First-principles data

Calculations on CsRbW4O12 (space group F-43m) with DFT (PBEsol) yield a V/N of 15.3 Å^3/atom.

With r2SCAN meta-GGA, we obtain for CaPt3P (space group P4mm) a magnetic moment of 0.00 μB/atom.

With r2SCAN meta-GGA, we obtain for BaSrTiO₄ (space group No. 63) a mass density of 4.60 g cm⁻³ and a crystal binding energy relative to isolated atoms of 6.12 eV atom⁻¹.

In experiments on TlI (Cmcm), the density is 7.1 g/cm³ (yellow rhombic). Calculations on yellow TlI with rev-vdW-DF2 yield a mass density of 7.04 g cm⁻³ and a formation energy with respect to competing phases of -149 meV/atom.

In the lab, unstrained MgSe (zinc blende, F-43m) shows a band gap of 4.05 eV (300 K). With HSE06@PBE, we obtain for rock-salt MgSe (space group Fm-3m) (+3% uniaxial strain along [110], other dimensions held) a calculated minimum vertical band gap of 3.208 eV.

With r2SCAN meta-GGA, we obtain for SnNbSe2 (space group P-6m2) a minimum plasma energy ħω_p over all directions of 1.96 eV, a highest Drude plasma frequency along any direction of 4.36 eV, an RMS Fermi velocity vF,rms of 6.52 10⁵ m/s, an electron mean free path–resistivity product λρ_0 of 27.6 10⁻¹⁶ Ω m², a ρ0λ along the optimal transport axis of 21.2 10⁻¹⁶ Ω m² and a ρλ along the worst axis of 71.2 10⁻¹⁶ Ω m².

With r2SCAN meta-GGA, we obtain for ordered Rb₀.₇₅Li₀.₂₅I (space group No. 221) an effective mass of electrons of 0.40 m₀.

Experiment gives CaP2O6 (Cc) a volume of 12.78 Å³/atom (273 K, diffraction). With r2SCAN meta-GGA, we obtain for CaP₂O₆ (space group No. 15) a V/N of 14.4 Å^3/atom.